Simulation summary

Crystal & Symmetry & System & Method & Remark & Theoretical electronic band gap [eV] & lab value \\
\hline
CrFePd8Au2 & Fmmm & - & HISS & not the ground state & 0.00 & - \\
rocksalt SmS & - & 4f electrons treated as valence & HSE06 & - & 0.00 & band gap = 0.23 eV \\
PuErK₂Te₄ & #10 & - & HSE06 & 4f levels left out & 1.91 & - \\
RbAg3ZrSe4 & P-43m & - & r2SCAN+rVV10 & - & 1.44 & - \\
AgZnHgGaS2Se2 & Cm & - & PBEsol & doubtful: the gap is so narrow that the bands may be crossed or inverted & 0.07 & - \\
SnS2 & R-3m & - & HSE06+D3(BJ) & - & 1.91 & SnS2 (hexagonal, P-3m1): band gap = 2.3 eV \\
ordered Sr₀.₅Ca₀.₅F₂ & #166 & - & PBEsol+D3 & - & 6.93 & - \\
CdZn2STeSe & I212121 & - & r2SCAN+SOC & - & 0.61 & - \\
GaZnON & #29 & - & HSE06 & - & 2.68 & - \\
Pb5CdSeTe5 & P3m1 & -2.4% biaxial strain in the (0001) plane, other dimensions held & HSE03 & - & 0.65 & - \\
SiBr₄ & #217 & at a pressure of 1 GPa & revM06 & - & 7.14 & - \\
CaSrNF & #160 & - & HSE06 & - & 2.73 & - \\